First-principles data

Compound & Symmetry & Case & Theory & Remark & Result & observed \\
\hline
K$_{6}$Tl$_{3}$Cl$_{14}$ & P3, No. 143 & - & r²SCAN+rVV10 shifted to the HSE06 gap & - & theoretical onset above band gap 0.06 eV; onset of direct absorption at 10 per μm 3.14 eV; direct absorption at 589 nm 0.00 per μm; efficiency of an ideal solar cell 0.5 μm thick by direct absorption 7.5 % & - \\
calcium chromate(V) & C2, No. 5 & - & r²SCAN+U & - & nearest neighbours (Cr–O) 1.67 Å; nearest neighbours (Ca–O) 2.28 Å & - \\
Sc$_{3}$Au$_{2}$ & P4/mbm, No. 127 & - & r2SCAN meta-GGA & - & states at the Fermi level per eV per atom of its element (Sc 3d) 1.14; states at the Fermi level per eV per atom of its element (Au 5d) 0.060 & - \\
cubic K$_{2}$Pt (111)/tetragonal InGaSb$_{2}$ (100) [zincblende (110)] junction & - & - & r²SCAN+rVV10 with HSE06 band edges & - & valence offset (film less substrate) -0.434 eV; conduction offset (film less substrate) 1.28 eV & - \\
NbTcP & Pnma, No. 62 & - & r2SCAN meta-GGA & - & field gradient Vzz (Nb) -4.66 ×10²¹ V/m²; field gradient's asymmetry (Nb) 1; quadrupole coupling size (Nb) 36.1 MHz; highest NQR line (Nb) 5.50 MHz; field gradient Vzz (Tc) 2.87 ×10²¹ V/m²; field gradient's asymmetry (Tc) 0.61 & - \\
ZrHf2S2Se4 & P3m1 & - & r²SCAN+D3(BJ)+SOC & - & volume 24.3 Å³ per atom & - \\
Ag$_{2}$Al$_{2}$TeS$_{3}$ & C2, No. 5 & Va$_\text{S}$ defect, site 4c at 0.25 0.29 0.7 & DD-RSH-CAM & - & transition level above valence band (+2/0) 1.23 eV; transition level below conduction band (+2/0) 1.88 eV; transition level above valence band (0/-1) 2.60 eV; transition level below conduction band (0/-1) 0.51 eV & - \\
(019)-oriented Pd$_{2}$RhSbTe$_{2}$ surface & Pnma, No. 62 & - & DFT (PBEsol) & perhaps lowered by a distortion & surface energy 0.79 J/m² & - \\
Mn$_{2}$SnV$_{3}$(PO$_{4}$)$_{6}$ & P1, No. 1 & - & HSE06 hybrid DFT & - & sizes of the largest moments within atomic spheres (Mn) 4.36 μB; sizes of the largest moments within atomic spheres (V) 1.51 μB & - \\
(101)-oriented Cu$_{2}$HgSiSe$_{4}$ surface & I$\bar{4}$2m, No. 121 & outermost layer a half layer of Hg, subsurface Se, from the bulk band edges & HSE06 hybrid DFT & - & surface ionization energy 5.36 eV & - \\
Mg3CoCl8 & R-3m & at 600 K & r²SCAN+U+rVV10 & - & lattice thermal conductivity within one 100 nm grain (a) 2.9 W/(m K); lattice thermal conductivity within one 100 nm grain (b) 2.9 W/(m K); lattice thermal conductivity within one 100 nm grain (c) 0.52 W/(m K) & - \\
SrCaIrZn & R3m, No. 160 & - & r²SCAN+rVV10 & - & elastic constant (C11) 85.1 GPa; elastic constant (C12) 46.1 GPa; elastic constant (C13) 12.8 GPa; elastic constant (C33) 26.9 GPa; elastic constant (C44) 6.6 GPa; elastic constant (C14) 2.3 GPa & - \\
NaTl$_{2}$Sc$_{3}$F$_{12}$ & R$\bar{3}$m, No. 166 & - & r²SCAN shifted to the HSE06 gap & - & refractive index at long wavelengths 1.55; electronic permittivity 2.42; refractive index at 589 nm 1.57; birefringence at long wavelengths 0.034; birefringence at 589 nm 0.037; Abbe number 44 & - \\
Bi$_{4}$CoFe$_{3}$O$_{12}$ & P1, No. 1 & - & r²SCAN+U & - & bulk over shear modulus 2.46; longitudinal sound speed 4.53 km/s; transverse sound speed 2.32 km/s; mean sound speed 2.60 km/s; Debye temperature 334 K; minimum lattice thermal conductivity 0.95 W/(m K) & - \\
FeAu8 & I4/mmm & - & r2SCAN meta-GGA & - & log moment slope with log volume 0.26; hydrostatic bulk modulus 149 GPa & - \\
AuGaS2 & R-3m & - & r2SCAN meta-GGA & - & rms displacement along one axis at 0 K (Au) 0.042 Å; rms displacement along one axis at 0 K (Ga) 0.045 Å; rms displacement along one axis at 0 K (S) 0.047 Å & - \\
YbAl$_{2}$Si$_{2}$O$_{8}$ & P$\bar{3}$c1, No. 165 & - & r2SCAN meta-GGA & - & interband ε2 (3 eV) 1.0; interband ε2 (5 eV) 0.06 & - \\
Ba$_{2}$BiAlO$_{6}$ & R$\bar{3}$m, No. 166 & - & r2SCAN meta-GGA & - & field gradient Vzz (Bi) -5.08 ×10²¹ V/m²; field gradient's asymmetry (Bi) 0.00; quadrupole coupling size (Bi) 51.8 MHz; highest NQR line (Bi) 8.63 MHz & - \\
Sr$_{2}$(OH)$_{2}$ICl & P3m1, No. 156 & - & HSE06 hybrid DFT & - & theoretical band gap 4.38 eV & - \\
Zr$_{4}$AuCu & Cmmm, No. 65 & - & r²SCAN+rVV10 & - & volume 20.1 Å³ per atom & - \\
AgIn$_{5}$Te$_{8}$ & P$\bar{4}$2m, No. 111 & at 300 K & r²SCAN+rVV10 & - & lattice thermal conductivity (a) 2.2 W/(m K); lattice thermal conductivity (b) 2.2 W/(m K); lattice thermal conductivity (c) 1.1 W/(m K) & thermal conductivity = 1.08 W/(m K) (polycrystal, 295 K, laser flash) \\
Tb$_{3}$CuSnS$_{7}$ & P6$_{3}$, No. 173 & Nd$_\text{Tb}$ defect, in the growth that favours it most & r²SCAN with HSE06 band edges & further charges may be stable & formation energy with Fermi level in mid gap 0.01 eV & - \\
PbN2S2 & P212121, no. 19 & - & r²SCAN+rVV10 & - & mean electron mass 1.60 electron masses & - \\
CaAuBi & P63mc & - & r²SCAN+rVV10 & - & states at Fermi level with spin-orbit coupling 0.06 per eV per atom & - \\